Computed values

r2SCAN run on Sr2CaSnTe4 (P2/m) finished: volume = 35.3 Å3/atom
PBEsol run on Ca2PbSnO6 (P21/c) finished: volume = 13.0 Å3/atom
r2SCAN run on Y2B2O (R-3m) finished: volume = 12.8 Å3/atom
r2SCAN run on CrMoP2 (P-3m1), 1/1 SL finished: volume = 13.3 Å3/atom
optB88-vdW run on CsBi2F7 (Cmmm) finished: volume = 20.2 Å3/atom
r2SCAN run on Pt2GeSi (Pmma) finished: volume = 15.3 Å3/atom
PET-OMAD-S (machine-learned potential) run on Ti3Ge (Pm-3m) finished: volume = 15.5 Å3/atom
r2SCAN run on orthorhombic BaCl2 (Pnma) finished: volume = 29.6 Å3/atom [experiment: volume 29.24 Å³/atom (diffraction)]
r2SCAN run on NaAgSiF6 (P312) finished: volume = 13.6 Å3/atom
r2SCAN+SOC run on HfZrTaNbSn2 (Aem2) finished: volume = 21.0 Å3/atom
HSE06 run on Li3As (P63/mmc) finished: volume = 15.8 Å3/atom [experiment: volume 16.27 Å³/atom (diffraction)]
r2SCAN run on LaCoGe (P4/nmm) finished: volume = 21.2 Å3/atom [experiment: volume 20.60 Å³/atom (diffraction)]